matlockite (PbFCl) (space group P4/nmm) was studied in HSE06@PBE, where its theoretical band gap E_g equals 4.43 eV. Experimentally, it has a band gap of 5.2 eV (single crystal, reflection spectroscopy).

fluorite calcium fluoride ((001) biaxial strain, ε = -1.5%) was studied in TPSS, where its m_e* equals 0.56 mₑ.

Within r²SCAN, Zr6CuIn2 (space group P-62m, no. 189) is found to have a volume per atom of 21.9 Å3/atom.

Within Stillinger-Weber (force field), ordered ZnSe0.5Te0.5 (space group P-4m2, no. 115) ((100) biaxial strain, ε = +1%) is found to have a volume per atom of 26.0 Å3/atom.

Na2SnWO6 (space group R-3, no. 148) ((0001) biaxial strain, ε = -0.75%) was studied in PET-OMAD-S (machine-learned potential), where its strain-induced change in total energy equals 1.117 meV/atom and its average in-plane stress (σ_xx + σ_yy)/2 (tensile > 0) equals -2.065 GPa.

Within GGA-PBEsol, ordered Hf0.5Ti0.5Se2 (space group R-3m, no. 166) (under 6 GPa pressure) is found to have a volume per atom of 18.7 Å3/atom.

NiSi4 (space group R-3m, no. 166) was studied in r²SCAN, where its net magnetization equals 0.00 μ_B/atom.

MgCdS2 (space group P-4m2) (+3% biaxial strain in the (001) plane) was studied in HSE06@PBE, where its theoretical band gap E_g equals 3.04 eV.

Cu3Ge4Te2I7 (space group P3m1, no. 156) was studied in r²SCAN, where its m_e* equals 0.69 mₑ.

Within r2SCAN+rVV10, NaCuS (space group P-6m2, no. 187) is found to have a theoretical band gap E_g of 0.59 eV.

ZrCl3 (space group C2/m) was studied in derived from perturbation theory for the dielectric response (r2SCAN), where its maximum principal refractive index n_max equals 2.40 and its largest principal value of Z*(Zr) equals 4.05 e.

ordered RbIn0.5Al0.5As2 (space group P4_2/m, no. 84) was studied in r2SCAN+rVV10, where its ΔH_f equals -0.54 eV atom⁻¹.

2H-SiC (space group P63mc) (+2.4% uniaxial strain along [0001]) was studied in revPBE, where its volume per atom equals 10.9 Å3/atom. Measurements on unstrained SiC (P63mc) find a volume of 10.34 Å³/atom (diffraction).

Within GGA-PBE, antifluorite magnesium germanide (under 1.5 GPa pressure) is found to have a polycrystalline longitudinal elastic wave velocity v_l of 6.113 km s⁻¹, a polycrystalline transverse sound velocity of 3.811 km s⁻¹ and a Debye temperature from elastic wave velocities of 450.5 K. As measured, Mg2Ge (Fm-3m) at ambient pressure has a Debye temperature of 492 K (single crystal, from elastic constants).

Within r²SCAN, a V_O (q = 0) center in trirutile-type Al2TeO6 (O-rich) is found to have an E_f of 3.49 eV.

Within r²SCAN, Al2UO6 (space group P-31m, no. 162) (temperature: 300) is found to have a four-phonon contribution to the total scattering rate of heat-carrying phonons at 300 K (BTE, r2SCAN) of 2 % and a mean free path above which phonons carry half of the heat at 300 K (Boltzmann transport, r²SCAN) of 66.8 nm.